Na7TaO6 in No. 146; r2SCAN; compression modulus 74 GPa
CdGaSbTe in No. 160; PBEsol; compression modulus 45 GPa
NiGaGe in F-43m; r2SCAN; compression modulus 120 GPa
2H-CuScO2 in P63/mmc; r2SCAN; compression modulus 150 GPa
NiAuSn2 in No. 164; r2SCAN; compression modulus 110 GPa
Sr2V3O9 in No. 14; r²SCAN+U; compression modulus 90 GPa
MgScPtAu in No. 216; r2SCAN; compression modulus 123 GPa
Sc4CoGa3 in No. 123; r2SCAN; compression modulus 88 GPa
WC-type MoN; PBEsol; compression modulus 379 GPa [lab value: MoN (P63mc): bulk modulus 345 GPa (powder, synchrotron X-ray diffraction in a diamond anvil cell)]
LaYBi in No. 129; r²SCAN+rVV10; compression modulus 56 GPa
Ca3Pd4P4 in No. 71; r2SCAN; compression modulus 108 GPa
LaYMn2Al6 in No. 225; PET-OMat-S (machine-learned potential); compression modulus 83 GPa
Ga4As2PSb in No. 82; PET-OMat-S (machine-learned potential); compression modulus 58 GPa
Y2NbVO8 in No. 119; PBEsol; compression modulus 137 GPa
MgMnRh2 in Fm-3m; r2SCAN; compression modulus 152 GPa
BaSr2Cd3O6 in No. 5; MACE-MPA-0 (machine-learned potential); compression modulus 64 GPa
LuZrPSe in No. 160; PET-MAD-S 1.6 (machine-learned potential); compression modulus 101 GPa
Rb4AuCl3 in No. 221; PBEsol; compression modulus 15 GPa
FeNiSbAs in No. 11; r2SCAN; compression modulus 96 GPa
NaAuS4O14 in P21/c; r2SCAN; compression modulus 17 GPa
InTi5S8 in No. 12; r2SCAN; compression modulus 64 GPa
MoSn2S6 in R-3; rVV10; compression modulus 41 GPa
HfTiSi in No. 189; r2SCAN; compression modulus 151 GPa
Sc6TeSe5 in No. 12; r2SCAN; compression modulus 81 GPa